First-principles data

monoclinic indium tantalate (space group C2/c) by HSE06 => theoretical band gap 4.6 eV
TaBeB (space group P63/mmc) by r2SCAN => theoretical band gap 0.0 eV
BaPtO3 (space group P63mc) by r2SCAN => theoretical band gap 2.4 eV
monoclinic LiSb3O8 (space group P2) by HSE06 => theoretical band gap 3.4 eV
AgCl (space group F-43m) by HSE06 => theoretical band gap 2.7 eV [expt.: AgCl (Fm-3m): band gap = 3.3 eV (approximate)]
hexagonal beryllium (space group P63/mmc) by LAK => theoretical band gap 0.0 eV [expt.: band gap = 0 eV (a metal, no gap)]
monoclinic NbSeBr3 (space group P2/c) by r2SCAN+D4 => theoretical band gap 1.0 eV
2H-SiC (space group P63mc) by GW (G0W0 from PBE) => theoretical band gap 3.1 eV [expt.: band gap = 3.2 eV (2H)]
tetragonal CsYb2Br5 (space group I4/mcm) by HSE06 => theoretical band gap 3.5 eV
rhombohedral LuFeF6 (space group R-3) by r2SCAN+U => theoretical band gap 3.9 eV
anti-CdCl2-type cesium oxide (space group R-3m) by PBEsol => theoretical band gap 0.9 eV [expt.: band gap = 1.65 eV (powder, 4.2 K, optical absorption)]
monoclinic MoReS2Se2 (space group Cm) by optB88-vdW => theoretical band gap 0.0 eV
monoclinic Cu2AlRhO4 (space group C2/m) by HSE06 => theoretical band gap 2.5 eV
cubic perovskite cesium cadmium fluoride by HSE06@PBE => theoretical band gap 5.3 eV
hexagonal cesium telluride (space group P-62m) by r2SCAN => theoretical band gap 2.0 eV [expt.: Cs2Te (Pnma): band gap = 3.2 eV (p-type)]
zinc selenide, (001)-plane biaxial strain: +2% by GW (G0W0 from PBE) => theoretical band gap 2.2 eV [expt.: unstrained ZnSe (zincblende, F-43m): band gap = 2.82 eV (0 K)]
tetragonal Sr4Bi2O (space group I4/mmm) by HSE06 => theoretical band gap 1.4 eV
orthorhombic potassium beryllium phosphate (space group Pna21) by GW (G0W0 from r2SCAN) => theoretical band gap 8.9 eV
trigonal Mo2S2SeTe (space group P3m1) by GW (G0W0 from PBE) (remark: doubtful) => theoretical band gap 0.7 eV
Ni3Sn2Bi2 (space group Cm), +2% uniaxial strain along [100] by r2SCAN => theoretical band gap 0.0 eV
tetragonal BaFe2Se4 (space group I4/m) by HSE06 => theoretical band gap 1.9 eV
monoclinic indium monoselenide by HSE06 => theoretical band gap 1.2 eV [expt.: InSe (phase not stated): band gap = 1.3 eV (298 K, direct, bulk)]
tetragonal CsPd5SbS2 (space group P4/mmm) by PBEsol => theoretical band gap 0.0 eV
LiBeN (space group P213) by PBE => theoretical band gap 3.2 eV
RbO3F (space group R3m) by B3LYP => theoretical band gap 4.5 eV
C (space group Fd-3m), at 9 GPa by GW (G0W0 from PBE) => theoretical band gap 5.6 eV [expt.: C (diamond, Fd-3m) at ambient pressure: band gap = 5.4 eV (298 K)]
trigonal CuScS2 (space group P3m1) by HSE06 => theoretical band gap 2.0 eV [expt.: band gap = 2.05 eV (powder, diffuse reflection spectroscopy)]
rhombohedral GaAl3As4 (space group R3m) by HSE06+D3(BJ) => theoretical band gap 2.1 eV [expt.: Ga0.25Al0.75As (alloy, F-43m): band gap = 2.0 eV (300 K, indirect, Schottky barrier photoresponse)]
cristobalite-like boron phosphate, (100)-plane biaxial strain: +1.5% by optB88-vdW => theoretical band gap 7.1 eV
zinc-blende boron phosphide (space group F-43m), (001)-plane biaxial strain: +2.4% by GW (G0W0 from PBE) => theoretical band gap 1.5 eV [expt.: unstrained BP (adamantine, F-43m): band gap = 2.0 eV (300 K)]
InAs (space group P63mc), on the lattice of InSb by PBEsol+D3(BJ) => theoretical band gap 0.0 eV [expt.: unstrained InAs (F-43m): band gap = 0.35 eV (298 K)]
orthorhombic sodium gallate (space group Pna21) by HSE06 => theoretical band gap 4.7 eV